Computed values

S in No. 14 by revM06 => calculated smallest direct gap 5.069 eV
AlLaO3 in No. 11 by HSE06 hybrid DFT => calculated smallest direct gap 5.926 eV [lab value: AlLaO3 (R-3c): band gap = 5.6 eV (single crystal, optical measurement)]
SnZnAg2Te4 in No. 82, +2.25% equibiaxial strain in (001), other strain components zero by evGW0@r²SCAN => calculated smallest direct gap 0.725 eV
Ba4Po3S in No. 221 by r²SCAN+D3(BJ)-ATM => calculated smallest direct gap 1.909 eV
Hg2Cd3MgS6 in No. 156 by HSE06 hybrid DFT => calculated smallest direct gap 1.356 eV
AgLi2PS4 in No. 121 by DD-RSH-CAM => calculated smallest direct gap 4.463 eV
K3TeO3F3 in No. 146, under biaxial strain of -1.5% in the (0001) plane by DFT (PBEsol) => calculated smallest direct gap 2.721 eV
GaAl2P3 in P3m1, -0.8% uniaxial strain along [0001] by WC => calculated smallest direct gap 1.936 eV
Sr2AsCl in No. 166, under biaxial strain of +2% in the (0001) plane by HSE06 hybrid DFT => calculated smallest direct gap 2.071 eV
SnCdCu2STe3 in No. 8, at 1 gigapascals by r²SCAN+SOC (remark: doubtful: the gap is so narrow that the bands may be crossed or inverted) => calculated smallest direct gap 0.158 eV
Al2CdTe4 in No. 111 by HSE06 hybrid DFT => calculated smallest direct gap 2.236 eV
KIF2 in P63/mmc, -3% biaxial strain in the (10-10) plane by HSE06 hybrid DFT => calculated smallest direct gap 3.028 eV, strain energy Es 4.640 meV/atom, mean in-plane normal stress in the tension-positive convention -0.950 GPa
AcCsSSe (11-20) surface in No. 160, thickness t = 8.9 Å by HSE06 hybrid DFT => calculated smallest direct gap 3.148 eV
ZnCu2GeS2Te2 in No. 5 by PBEsol+D3(BJ) => calculated smallest direct gap 0.192 eV
Pb2AgBr5 in No. 15 by HSE06 hybrid DFT => calculated smallest direct gap 3.093 eV
AuVF6 in R-3 by M05-2X => calculated smallest direct gap 5.133 eV